Mg3Co2Ga7 (space group C2/c) was studied in r2SCAN, where its mean Bader basin volume (Mg) equals 6.4 Å³, its mean Bader basin volume (Co) equals 17.5 Å³ and its mean Bader basin volume (Ga) equals 20.1 Å³.

Within r2SCAN+rVV10, amorphous Al60Si40 oxide (remark: a learned potential made the glass) is found to have a harmonic heat capacity (500 K) of 0.996 J/(g K) and a harmonic heat capacity (600 K) of 1.06 J/(g K).

orthorhombic BaUO4 (barium uranate) (space group Pbcm, #57) was studied in r2SCAN, where its vibrational free energy (50 K) equals 52 meV/atom, its vibrational free energy (100 K) equals 49 meV/atom, its vibrational free energy (200 K) equals 35 meV/atom, its vibrational free energy (298 K) equals 12 meV/atom, its vibrational free energy (600 K) equals -96 meV/atom and its vibrational free energy (1000 K) equals -297 meV/atom.

Within r2SCAN+U, trigonal AlF6LiV (space group P-31c, #163) is found to have a field gradient Vzz (F) of -6.97 ×10²¹ V/m² and a field gradient's asymmetry (F) of 0.54.

Substitutional aluminum on the scandium site in B-type scandium oxide (space group C2/m, #12) (on the 4i (0.47, 0, 0.18) site) was studied in r2SCAN with HSE06 band edges, where its emission width at 300 K (electron capture at charge +1) equals 0.71 eV.

tetragonal BaGaSr (space group I4mm, #107) was studied in r2SCAN+rVV10, where its net magnetic moment equals 0.1 μB/atom.

Within r2SCAN with spin–orbit coupling, Ag3BO3 (space group R-3c) is found to have a r2SCAN gap with the coupling of 1.19 eV.

Within r2SCAN, tetragonal CdCeO8P2 (space group I-4m2, #119) is found to have a volume of 12 Å³/atom.

Within derived from AMSET without the carriers' screening of phonons (r2SCAN's bands fitted to HSE06's, with spin-orbit coupling), and from the phonons' Boltzmann equation (r2SCAN+rVV10), rhombohedral GaInTe2 (space group R3m, #160) (temperature: 300) is found to have a peak figure of merit with electrons at 600 K for the lattice scaled from 300 K of 0.41.

Within r2SCAN, orthorhombic AgCaO4V (space group Pnma, #62) is found to have a rms displacement along one axis at 298 K (Ag) of 0.158 Å, a rms displacement along one axis at 298 K (Ca) of 0.095 Å, a rms displacement along one axis at 298 K (V) of 0.078 Å and a rms displacement along one axis at 298 K (O) of 0.110 Å.

Within r2SCAN, tetragonal AgAs3La2Pt4 (space group P-4m2, #115) is found to have an interband ε2 (3 eV) of 13 and an interband ε2 (5 eV) of 8.2.

Within r2SCAN, orthorhombic Ba3Cu2O5 (space group Immm, #71) (temperature: 300 K) is found to have a cubic forces at classical thermal displacements percent of harmonic of 18, a four phonon percent of heat carrying phonons scattering of 5 and a tunnelling percent of conductivity of 6.

Within EV93, orthorhombic SnO (tin monoxide) (space group Pca21, #29) is found to have a theoretical band gap of 1.9 eV. As measured, SnO (P4/nmm) has a band gap of 0.7 eV.

Within r2SCAN, orthorhombic Co5Ti (space group Cmmm, #65) is found to have an elastic constant (C11) of 239 GPa, an elastic constant (C12) of 164 GPa, an elastic constant (C13) of 194 GPa, an elastic constant (C22) of 269 GPa, an elastic constant (C23) of 139 GPa and an elastic constant (C33) of 246 GPa.

rhombohedral CsS2Yb (space group R-3m, #166) was studied in r2SCAN+rVV10, where its bulk over shear modulus equals 1.69, its longitudinal sound speed equals 3.84 km/s, its transverse sound speed equals 2.21 km/s, its mean sound speed equals 2.45 km/s, its Debye temperature equals 241 K and its minimum lattice thermal conductivity equals 0.50 W/(m K).

Within r2SCAN+U, monoclinic CaMn4O8 (space group C2/m, #12) is found to have a bulk modulus of 86 GPa.